Simulation summary

We ran r2SCAN meta-GGA on cubic TiAl3 and found that its root-mean-square displacement of Ti along one axis at 0 K is 0.042 Å and its root-mean-square displacement of Al along one axis at 0 K is 0.050 Å. We ran r2SCAN meta-GGA on Ba2Au4AgGa3 (space group P-4m2) and found that its electronic DOS in a window of about ±0.4 eV centered on the Fermi energy is 0.476 states/eV per atom. We ran r2SCAN meta-GGA on ScCoPtAl (space group F-43m) and found that its G is 75.4 GPa, its Young's modulus of elasticity is 194 GPa, its Poisson's ratio σ is 0.29, its mass per unit volume is 9.09 g/cm³, its bulk modulus is 151 GPa and its universal anisotropic index is 0.25. When Sc2Cr4Si3C3 (space group C2/c) is calculated with r2SCAN meta-GGA, the density of states at the Fermi energy is 0.25 per eV per atom. We ran HISS on InGa4NAs4 (space group Cm) and found that its theoretical widest band gap in the vicinity of the Fermi level is 0.487 eV and its theoretical highest occupied to lowest unoccupied eigenvalue gap is 0.487 eV. When C22H12MnO8 (space group P-1) is calculated with r2SCAN+rVV10, the effective electron mass at 13° to the [1−10] direction is 1.2 m_0, the effective electron mass at 27° to the [110] direction is 4.3 m_0 and the electron mass 2° off the ab-plane normal is 16 m_0. We ran r2SCAN meta-GGA on ordered Sn0.1Si0.9 (space group P2/c) and found that its average volume per atom is 21.4 Å³ per atom. We ran r2SCAN+rVV10 with HSE06 band edges on a substitutional O impurity at the Te site (O_Te) in cubic ZnTe and found that its (0/−1) charge transition level above the VBM is 1.62 eV, its (0/−1) charge transition level below the CBM is 0.70 eV, its (−1/−2) charge transition level above the VBM is 2.03 eV and its (−1/−2) charge transition level below the CBM is 0.29 eV. We ran r2SCAN meta-GGA on Li2Hg2In (space group P4/mbm) and found that its N(E_F) with SOC is 0.32 per eV per atom. We ran r2SCAN+rVV10 on SnS (space group P3m1) and found that its EFG V_zz (Sn) is -14.2 ×10²¹ V/m², its EFG asymmetry parameter η at the Sn site is 0.00, its EFG V_zz (S) is -2.38 ×10²¹ V/m², its EFG asymmetry parameter η at the S site is 0.00, its magnitude of C_Q(S) is 4.00 MHz and its max. NQR freq. (S) is 2.00 MHz. When In3CrF6 (space group P4/mnc) is calculated with r2SCAN+U, the first-order pressure coefficient of the electronic gap is -150 meV/GPa, the theoretical band-gap deformation potential dE_g/d ln V is 6.45 eV, the theoretical V(∂E_g^dir/∂V) is 3.28 eV, the d ln M/d ln V is 0.00 and the bulk modulus is 42.9 GPa. When Sc2WC2 (space group C2/c) is calculated with r2SCAN meta-GGA, the colour parameter L* is 67, the colour parameter a* is 8, the CIELAB b* is 2 and the chroma C* is 8. We ran r2SCAN meta-GGA on orthorhombic perovskite PrInO3 (at 300 K) and found that its phononic part of the thermal conductivity is 3.9 W m⁻¹ K⁻¹, its isotopically pure lattice thermal conductivity is 3.9 W m⁻¹ K⁻¹, its lattice thermal conductivity of a polycrystal with 100 nm grains is 2.7 W m⁻¹ K⁻¹, its phononic thermal diffusivity is 1.6 mm²/s, its C_V/V is 2.47 MJ/(m³ K) and its C_v-weighted anharmonic phonon linewidth as % of frequency is 3.4. We ran r2SCAN meta-GGA on In3Ga3AsP5 (space group Pm) and found that its ΔE_f is -0.35 eV atom⁻¹. When V12Co3Ni (space group Pmmm) is calculated with r2SCAN meta-GGA, the hyperbolic bandwidth is 0.00 eV and the mean ε2 over 800–2500 nm (interband only, no Drude term) is 72. When AgScHfO4 (space group Pmc21) is calculated with r2SCAN meta-GGA, the mass per unit volume is 7.58 g/cm³, the energy relative to competing phases is 91 meV atom⁻¹ and the cohesive energy per atom is 6.48 eV atom⁻¹. When Y2CuAuO4 (space group P-6m2) is calculated with HSE06 hybrid DFT, the theoretical lowest direct bandgap is 3.78 eV, the theoretical electronic band gap E_g with SOC included is 3.52 eV and the theoretical lowest direct bandgap including spin-orbit interaction is 3.54 eV. When post-perovskite MgGeO3 (space group Cmcm) is calculated with r2SCAN meta-GGA, the static relative permittivity is 20.5. In the lab, MgGeO3 (Pbca) shows a static permittivity of 6.8 (polycrystal, microwave dielectric measurement). When Zn2C (space group P63/mmc) (on the lattice of Al2C) is calculated with DFT (PBEsol), the electronic DOS in a window of about ±0.2 eV centered on the Fermi energy is 0.457 states/eV per atom. When Ru2AlSi (space group P4/mmm) is calculated with r2SCAN meta-GGA, the theoretical electronic band gap is 0.00 eV. When LiPbBiF8 (space group I-4) is calculated with r2SCAN meta-GGA, the energy above the convex hull is 23 meV atom⁻¹, the cohesive energy per atom is 3.73 eV atom⁻¹, the mass per unit volume is 6.39 g/cm³ and the formation energy with SOC is -2.394 eV atom⁻¹. When a Nb6BeSn(111) slab (space group Pm-3) is calculated with r2SCAN meta-GGA, the E_surf is 1.80 J/m². When SmBi2O4I (space group P4/mmm) (at 600 K) is calculated with r2SCAN meta-GGA, the median v_g (heat carriers, lowest-κ direction) is 1.5 km/s and the median heat-carrier lifetime in the least thermally conductive direction is 15 ps. We ran revPBE on wurtz-kesterite Li2ZnSnSe4 and found that its ΔE_f is -0.80 eV atom⁻¹.